Computed values

crystal & space group & case & experimental value & theory & remark & static ε$_r$ \\
\hline
RbCdLaF$_6$ & P312 & - & - & PBEsol & - & 8 \\
Ca2P2O7 & P21/c & - & static permittivity 7.8 (α, ceramic, microwave frequency) & r²SCAN & - & 8 \\
Bi$_2$W$_3$O$_{12}$ & P2$_1$/c & - & - & HSE06 & - & 22 \\
Ag$_2$GaAlO$_4$ & P$\bar{3}$m1 & - & - & r²SCAN & - & 10 \\
CoMnP$_2$O$_7$ & P1 & - & - & r2SCAN+U and HSE06 & - & 9 \\
AgSb$_2$F$_{12}$ & P$\bar{1}$ & - & - & r2SCAN+rVV10 and HSE06 & - & 5 \\
Cu$_2$ZnGeSe$_2$S$_2$ & Pmn2$_1$ & - & - & r²SCAN & - & 11 \\
chalcopyrite CdSnP$_2$ & I$\bar{4}$2d & - & static permittivity 11.8 (chalcopyrite, 300 K, unpolarized, infrared) & PBEsol & - & 16 \\
ZnAlAsSe & R3m & - & - & r²SCAN & - & 10 \\
HgCdTe$_2$ & Cm & - & - & r2SCAN and r2SCAN+rVV10 & - & 16 \\
Rb$_6$Si$_{10}$O$_{23}$ & Amm2 & - & - & r²SCAN & - & 6 \\
CaB$_2$SiO$_6$ & R$\bar{3}$ & - & - & r²SCAN & - & 8 \\
BaSrTa$_2$O$_7$ & Immm & - & - & r²SCAN & - & 48 \\
ZnBe$_3$O$_4$ & I$\bar{4}$2m & - & - & r²SCAN & - & 8 \\
ScMoN3 & Ama2 & - & - & PBEsol & doubtful & 34 \\
SiGe$_5$O$_{12}$ & P1 & - & - & PBEsol & - & 6 \\
SrIn$_2$Se$_4$ & I422 & in the CaIn$_2$Se$_4$ lattice & - & r2SCAN+D3(BJ) & - & 12 \\
CdZn$_2$S$_3$ & Fdd2 & - & - & r2SCANh & - & 9 \\
In$_3$Al$_2$P$_5$ & R3m & - & - & PBEsol & doubtful & 12 \\
Pr(SO$_4$)Cl & P2$_1$/c & - & - & r²SCAN & - & 10 \\
tavorite LiCo(SO$_4$)F & - & - & - & r2SCAN+U and HSE06 & - & 7 \\
YInTeO6 & P-31c & - & - & r²SCAN & - & 12 \\
scheelite SrWO$_4$ & - & uniaxially strained by +0.8% along [110] & unstrained SrWO4 (scheelite, I41/a): static permittivity 8.1 (ceramic, at microwave frequency) & PBEsol & - & 9 \\
CsKTe & R-3m & - & - & PBEsol & - & 6 \\
Bi$_2$Se$_3$ & P2$_1$/m & - & Bi2Se3 (rhombohedral tetradymite, R-3m): static permittivity 113 (in the basal plane) & r2SCAN and r2SCAN+rVV10 & - & 52 \\
Hg$_2$SiGeP$_4$ & I$\bar{4}$ & - & - & PBEsol & doubtful & 19 \\
SrCa$_3$Te$_4$ & Cmmm & - & - & PBEsol & - & 12 \\
ReO3-type ScF$_3$ & - & - & - & r²SCAN & - & 7 \\
NaInO$_2$ & R$\bar{3}$m & - & - & r²SCAN & - & 10 \\
YAlS$_3$ & Pnma & - & - & r²SCAN & - & 20 \\
Ca3Bi3As2PSe2S & P1 & - & - & PBEsol & doubtful & 33 \\
NiMn$_4$O$_8$ & C2/m & - & - & r2SCAN+U and HSE06 & - & 12 \\